Computed values

Q: What does PET-OMAD, quasi-harmonic to first order (on a structure that the potential relaxed and DFT didn't) give for Ni11P5 (space group P1)?
A: The α_L (directional avg., 300 K, ML potential) is 9.6 ×10⁻⁶ K⁻¹, the mean α_L (ML potential, 300–1000 K) is 10.4 ×10⁻⁶ K⁻¹ and the average Grüneisen parameter at 300 K from a machine-learning potential is 1.60.

Task: estimate the r²SCAN result for K2Co(CO3)2 (space group R-3m).
Answer: density 3.24 g cm⁻³, energy relative to the most stable decomposition products 8 meV per atom and E_coh 5.18 eV per atom

Q: What does vdW-DF-C09 give for O6SnSr2Zr (space group Amm2, No. 38)?
A: The m_e* is 0.30 m₀.

Q: What does PET-OMAD-S (machine-learned potential) give for PbZn2 (space group Fm-3m, No. 225)?
A: The C11 is 45.62 GPa, the C12 is 51.73 GPa and the C44 is -6.69 GPa.

Q: What does optB88-vdW give for a nanosheet of Hf2S6Zr (space group R-3, No. 148) (1 monolayer)?
A: The surface electron affinity χ is 5.5 eV.

Task: estimate the r²SCAN result for TlSmO2 (space group R-3m).
Answer: ε_elec from r2SCAN 6.04

Task: estimate the PBE result for AlB2-type B2Mg (space group P6/mmm, No. 191).
Answer: cell volume per atom 10 Å³ per atom
Experiment gives it a volume of 9.68 Å³/atom (diffraction).

Q: What does r²SCAN give for RbP (space group P212121)?
A: The cell volume per atom is 31 Å³ per atom.